DFT results

Crystal  Space group  System  expt.  Theory  Result
YNi4B  No. 191  -  Sommerfeld coefficient = 14.1 mJ/(mol K²) (at a low temperature, from the heat capacity)  DFT-r2SCAN  energy above the hull (EAH) 0.0 meV atom⁻¹; cohesive energy Ec 5.28 eV per atom; electronic density of states at the Fermi level N(EF) 0.38 per eV per atom; bare Sommerfeld coefficient 5.28 mJ/(mol K²); ρ 7.62 g/cm³
TiOsFeAl  No. 216  +1.2% biaxial strain in the (001) plane  -  PBEsol+DMFT  Sommerfeld coefficient 14.544 mJ/(mol K²)
YScZr2Sb2  I4mm  -  -  DFT-r2SCAN  energy above the hull (EAH) 25 meV atom⁻¹; cohesive energy Ec 4.98 eV per atom; electronic density of states at the Fermi level N(EF) 0.96 per eV per atom; bare Sommerfeld coefficient 13.50 mJ/(mol K²); ρ 6.37 g/cm³; formation energy with SOC -0.873 eV per atom
Zr6BSb2  No. 189  -  -  DFT-r2SCAN  energy above the hull (EAH) 0.0 meV atom⁻¹; cohesive energy Ec 5.75 eV per atom; electronic density of states at the Fermi level N(EF) 0.31 per eV per atom; bare Sommerfeld coefficient 6.57 mJ/(mol K²); ρ 7.17 g/cm³; formation energy with SOC -0.699 eV per atom
TaFePd6  No. 123  -  -  DFT-r2SCAN  energy above the hull (EAH) 0.0 meV atom⁻¹; cohesive energy Ec 5.00 eV per atom; electronic density of states at the Fermi level N(EF) 0.35 per eV per atom; bare Sommerfeld coefficient 6.64 mJ/(mol K²); ρ 12.28 g/cm³; formation energy with SOC -0.346 eV per atom
Y5Sn3C  No. 193  -  -  DFT-r2SCAN  energy above the hull (EAH) 17 meV atom⁻¹; cohesive energy Ec 5.04 eV per atom; electronic density of states at the Fermi level N(EF) 0.66 per eV per atom; bare Sommerfeld coefficient 13.95 mJ/(mol K²); ρ 5.91 g/cm³; formation energy with SOC -0.824 eV per atom
monoclinic lanthanum scandium borate (LaSc3(BO3)4)  No. 15  -  -  DFT-r2SCAN  vibrational contribution to the entropy at 50 K 18 J/(mol K); vibrational contribution to the entropy at 100 K 70 J/(mol K); vibrational contribution to the entropy at 200 K 196 J/(mol K); vibrational contribution to the entropy at 298 K 310 J/(mol K); vibrational contribution to the entropy at 600 K 570 J/(mol K); vibrational contribution to the entropy at 1000 K 800 J/(mol K)
CaIn2Sb2  No. 194  -  -  r²SCAN+rVV10  energy above the hull (EAH) 0.0 meV atom⁻¹; cohesive energy Ec 3.19 eV per atom; electronic density of states at the Fermi level N(EF) 0.03 per eV per atom; bare Sommerfeld coefficient 0.40 mJ/(mol K²); ρ 5.38 g/cm³; formation energy with SOC -0.572 eV per atom